Simulation summary

According to r2SCAN meta-GGA, ZrAu6In [Pmm2] has a Vzz at the Zr nucleus of 1.42 ×10²¹ V/m², a zirconium electric field gradient (EFG) asymmetry parameter of 0.88, an absolute value of eQV_zz/h at the zirconium nucleus of 6.06 MHz, a highest ν_NQR(Zr) of 1.63 MHz, a Vzz at the In nucleus of -0.55 ×10²¹ V/m² and an indium electric field gradient (EFG) asymmetry parameter of 0.35.
At the r2SCAN meta-GGA level, Pt₂ZrGa [P6₃/mmc] shows a Vzz at the Zr nucleus of -7.43 ×10²¹ V/m², a zirconium electric field gradient (EFG) asymmetry parameter of 0.00, an absolute value of eQV_zz/h at the zirconium nucleus of 31.6 MHz, a highest ν_NQR(Zr) of 9.49 MHz, a Vzz at the Ga nucleus of 10.9 ×10²¹ V/m² and a gallium electric field gradient (EFG) asymmetry parameter of 0.00.
At the HSE06 + SOC level, electrons in Y3ScO6 [R-3] shows a (PF/τ)_max (300 K, abs(S) ≥ 100 μV/K) of 3.1 ×10¹⁰ W/(m K² s) and a (PF/τ)_max (600 K, abs(S) ≥ 100 μV/K) of 8.6 ×10¹⁰ W/(m K² s).
According to r²SCAN+rVV10, MgSb₂F₈ [C2/m] has an E_hull of 90 meV atom⁻¹, an atomization energy per atom of 4.11 eV atom⁻¹, a crystallographic density Dx of 4.36 g/cm³ and a formation energy E_f calculated with spin–orbit coupling (SOC) of -2.783 eV atom⁻¹.
According to r2SCAN meta-GGA, La₂FeRh₃As₄ [P4̄m2] has an enthalpy of formation of -0.96 eV atom⁻¹.
At the r2SCAN meta-GGA level, Ba₂Pd₃CuGe₄ [P4̄m2] shows an unscreened Drude plasma energy of 4.37 eV, a lowest bare plasma energy over all polarisations of 2.75 eV, an energy of the lowest plasmon mode of 12.24 eV, a negative of the ratio of the real to the imaginary part of the permittivity at 633 nm of 0.85, a fraction of incident sunlight absorbed by an opaque specimen of 37 % and a visible light transmission (VLT) through a 10 nm film of 43 %.
According to r²SCAN+rVV10, amorphous silicon aluminum strontium oxide (Si₀.₅₈Al₀.₃₃Sr₀.₀₉O₁.₇₄₅) (remark: a learned potential made the glass) has a harmonic specific heat at 500 K of 0.905 J g⁻¹ K⁻¹ and a harmonic specific heat at 600 K of 0.960 J g⁻¹ K⁻¹.
According to r2SCAN meta-GGA, ScCu₆Al₆ [Immm] has an interband imaginary permittivity ε″ at 3 eV of 17 and an interband imaginary permittivity ε″ at 5 eV of 7.7.
At the r²SCAN, against HSE06's band edges level, interstitial Zn in Zn2TiO4 [P4322] shows a trap depth of the deepest defect level, relative to the nearest band edge of 0.68 eV.
According to r2SCAN meta-GGA, Rb₂Cu₂MnS₄ [P4₂/mcm] has a magnetic moment of 0.33 μB per atom.
According to r²SCAN+rVV10, trigonal GaAsO₄(011̄2)/monoclinic TiS₃(001) has a W_sep of 0.26 J/m^2, a shortest interatomic distance across the interface of 2.49 angstrom and an interface dipole barrier of 1.30 eV.
According to r²SCAN, with the LDA for the positron, Zr4PtCu [I422] has a positron bulk lifetime τb of 147 ps.
At the r²SCAN+rVV10 level, C₆H₈N₂O₂ [P2₁/c] shows an electron effective mass m* of 3.60 m_e.
According to r2SCAN meta-GGA, Mg6AgZn [I4/mmm] has an average net Bader charge per Mg atom of 0.71 e, an average net Bader charge per Ag atom of -2.39 e and an average net Bader charge per Zn atom of -1.87 e.
At the r2SCAN meta-GGA level, PdAuNiSn₂ [P3m1] shows an electronic density of states near the Fermi level (within about 0.4 eV) of 0.367 states/eV per atom.
At the r2SCAN meta-GGA level, Fe₃Co₂Ni₃ [P4mm] shows an electronic density of states near the Fermi level (within about 0.2 eV) of 0.658 states/eV per atom, a spin polarization ratio near the Fermi energy of -57.33 %, an elastic modulus C11 of 388.2 GPa, an elastic modulus C12 of 71.28 GPa, an elastic modulus C13 of 146.2 GPa and an elastic modulus C33 of 302.1 GPa.
At the r²SCAN+rVV10 level, C₃H₁₀NI [P2₁/m] shows an electron DOS mass mde of 1.8 m_e, a Nc at 300 K of 6.1e+19 per cm³, a gap to the next-higher conduction band of 0.25 eV, a mh* of 6.1 m_e, a density of states effective mass of holes of 9.0 m_e and an effective density of states in the valence band at 300 K of 6.8e+20 per cm³.
At the HISS level, TlSbF₄ [C2] ((001)-plane biaxial strain: +1%) shows a lowest zone-center optical phonon frequency (negative if imaginary) of 38.96 1/cm.
At the r²SCAN shifted to the HSE06 gap + SOC level, AgBiSe2 [Fdd2] shows a calculated E_onset − Eg of 0.20 eV, an optical absorption edge at 10 μm⁻¹ (direct transitions only) of 0.61 eV, a direct contribution to the absorption coefficient at 589 nm of 52 per μm and a theoretical maximum power conversion efficiency of a 0.5 μm thick solar cell from direct absorption of 2.4 %.
At the HSE06 hybrid DFT level, a SnO₂(010) slab [Pbcn] (top layer 2 O, then 2 Sn, from the bulk band edges) shows a surface electron affinity (EA) of 5.50 eV. As measured, SnO2 (P42/mnm) has a surface electron affinity of 4.9 eV.
According to r2SCAN meta-GGA, Mn₃Fe₃Ge₂ [P6̄m2] has a mean formation energy of a set of vacancies of 0.92 eV.
At the r²SCAN+U+rVV10 level, Fe₂CrCl₈ [Cm] shows a volume per atom of 25.0 Å³/atom.
At the r²SCAN+U+rVV10 level, α-VO(SO4) [P4/n] shows a Curie point of 6.2 K, a mean-field estimate of the ordering temperature of 8.4 K, a Weiss temperature of 8.4 K, a spin-wave bandwidth of 6.0 meV, a spin-wave stiffness constant D of 14 meV Å² and a micromagnetic exchange stiffness of 0.08 pJ/m. When it is measured, the Curie temperature is 4.2 K (α, approximate).
At the r²SCAN+rVV10 level, a SrSc₂Se₄(101) slab [Pnma] (top layer Se, then ScSe, Se and Se and, on the other side, top layer Se, then ScSe) shows a mean surface excess energy per unit area of 0.81 J/m^2 and a mean tensile surface stress τ (in-plane average) of 0.6 N/m.
According to r²SCAN+rVV10, Ba₃Bi₂ [P3̄m1] has a calculated SOC-corrected minimum direct gap of 0.52 eV.
According to r²SCAN+U, ZnCrSF₅ [P1] (remark: without LO-TO splitting) has a highest-frequency Γ mode without LO–TO splitting of 643 1/cm.
According to r2SCAN meta-GGA, SrScBS₄ [P2₁/m] has an energy separation between the two highest valence bands of 0.67 eV.
At the HSE06 hybrid DFT level, KThCl₅ [C2/c] shows a calculated bandgap of 5.89 eV.
At the HSE06 hybrid DFT level, NaNO₂ [Amm2] shows a calculated Eg (direct) of 3.370 eV. In the lab, NaNO2 (Imm2) shows an optical gap of 3.22 eV (77 K, optical absorption onset).
According to rVV10, WMo2Se2Te4 [P3m1] (+2% biaxial strain in the (0001) plane) has a strain energy per atom of 9.330 meV atom⁻¹ and an average of the two in-plane principal stresses (tension taken as positive) of 2.855 GPa.
At the r²SCAN+rVV10 level, Cmce Ta3I7(001) on P-4m2 HgCdTe2(001) [zincblende (100)] shows a W_sep of 0.18 J/m^2, a shortest interatomic distance across the interface of 3.29 angstrom and an interface dipole barrier of -0.30 eV.
According to HSE06 hybrid DFT, Mg₂In₃S₆ [P1] has a volume per atom of 26.6 Å³/atom.